DFT results

compound  symmetry  system  theory  remark  result  measured
Co₃Ni₂Cu₃  #160  Mn substituting for Co (next to 9 Co and 3 Cu), 8.33% Mn  r²SCAN  -  N(E) within ~0.4 eV of E_F 0.793 states/eV per atom; spin polarisation near the Fermi level -59.20 %; total magnetic moment per cell 27.91 μB; highest spin magnetic moment among all atomic sites 3.465 μB  -
Sc₂HfVO₆  #146  -  r2SCAN+U  -  calculated smallest direct gap 2.10 eV; calculated band gap including spin-orbit coupling 1.95 eV  -
BiRh₃O₆  #65  -  r²SCAN  -  CIELAB lightness L* 65; a* coordinate in CIELAB color space -4; color parameter b* -4; CIELAB chroma 6  -
Ca₂YPtO₆  #14  -  r²SCAN  -  bulk-to-shear modulus ratio 2.41; longitudinal speed of sound 6.29 km s⁻¹; transverse sound velocity 3.25 km s⁻¹; Debye-averaged speed of sound 3.64 km s⁻¹; Debye temperature (Θ_D) 463 K; glass limit of κ_lat 1.3 W m-1 K-1  -
TlBaNpS4  I4mm  237Np Mössbauer spectrum  r2SCAN+rVV10  -  chemical isomer shift of neptunium with respect to NpAl₂ -23 mm/s  -
Hg₃H₂As₂O₈  #15  -  HSE  -  calculated E_gap 3.5 eV  -
ordered Hf₀.₅Zr₁.₅Cu  #99  on the lattice of HfZr3Au2  PET-OMAD-S (machine-learned potential)  -  lowest optical-branch frequency at the BZ center (negative for an imaginary mode) 58.54 cm^-1  -
LaAgTeS  #166  -  r2SCAN + spin-orbit coupling  -  ratio of electrical conductivity to relaxation time at 900 K without doping 0.00017 ×10¹⁸ per Ω m s  -
V₂AlC MAX phase  #194  -  r²SCAN  -  v_L 8.65 km s⁻¹; Debye temperature (Θ_D) 762 K  longitudinal speed of sound 7.989 km/s (polycrystal, ultrasonic speeds of sound), Debye temperature 681 K (211 MAX phase, calorimetric)
HfMnAu₄  #123  -  r²SCAN  -  E_form -0.4 eV atom⁻¹  -
HgSe₂S₄  #5  -  r²SCAN  -  theoretical density 4.37 g/cm^3; decomposition energy ΔE_d (compound minus competing phases) 63 meV atom⁻¹; E_coh 2.47 eV atom⁻¹  -
Hg₂Be₂S₃Te  #99  -  PBEsol+D3(BJ)  -  N(E) within ~0.2 eV of E_F 0.296 states/eV per atom  -
Ti₃Ir₄In  #123  -  r²SCAN  -  K_0 234 GPa  -
La3Pt2Ge3  Cmcm  -  r²SCAN  -  mean La Bader volume 22.5 Å³; mean Pt Bader volume 26.4 Å³; mean Ge Bader volume 24.0 Å³  -
InAs0.4375Sb0.5625/InAs0.125P0.5625Sb0.3125 on GaSb(001)  -  -  HSE06 + spin-orbit coupling  a layer has next to no gap  ΔE_v (InAs₀.₄₃₇₅Sb₀.₅₆₂₅ relative to InAs₀.₁₂₅P₀.₅₆₂₅Sb₀.₃₁₂₅) 0.424 eV; calculated E_g(InAs₀.₄₃₇₅Sb₀.₅₆₂₅) 0.0167 eV  -
AgSbSeS  P4/mmm  -  r²SCAN  -  nearest-neighbour bond length d(Ag–Se) 2.79 angstrom; nearest-neighbour bond length d(Sb–S) 2.79 angstrom  -
TiSnO₄  #109  H in an interstitial position  r2SCAN with HSE06 band edges  further charges may be stable  number of unpaired electrons (q = +1) 0.00; number of unpaired electrons (q = 0) 1  -
V₂W₄Mo  #1  -  r²SCAN  -  density of states at the Fermi level 0.45 per eV per atom  -
GeAs₂Te₄  #166  -  r2SCAN and r2SCAN+rVV10  has imaginary modes  high-frequency dielectric constant 66.3; refractive index 8.14; linear birefringence 1.893; reflectance R (hν < E_g) 0.610; electronic polarizability 43.9 Å³ per formula unit; maximum polar-mode LO frequency ω_LO 192 cm^-1  -
C2/m SrBi2O4(100) on C2/m AlNbO4(110), fit 2  -  -  r2SCAN+rVV10 with HSE06 band edges  -  ΔE_v (SrBi₂O₄ relative to AlNbO₄) 0.680 eV; ΔE_c (SrBi₂O₄ relative to AlNbO₄) -0.902 eV  -
Cu₂AsS₃(010)  #36  -  r²SCAN  -  E_vac − E_F 5.7 eV  -
CaO₂  #15  conduction electrons  r2SCAN + spin-orbit coupling  -  Seebeck coefficient at 900 K and a carrier concentration of 1e+18 cm⁻³ -782 uV/K; Seebeck coefficient at 900 K and a carrier concentration of 1e+19 cm⁻³ -584 uV/K; Seebeck coefficient at 900 K and a carrier concentration of 1e+20 cm⁻³ -386 uV/K; Seebeck coefficient at 900 K and a carrier concentration of 1e+21 cm⁻³ -192 uV/K  -
V₅Ru₆Ge  #10  -  r²SCAN  -  C44 126 GPa; C55 85.3 GPa; C66 115 GPa; C15 -25.8 GPa; C25 43.7 GPa; C35 -19.1 GPa  -
Ag2CdSnTe3Se  Cm  -  PET-MAD-S 1.6 (machine-learned potential)  -  K_0 42 GPa  -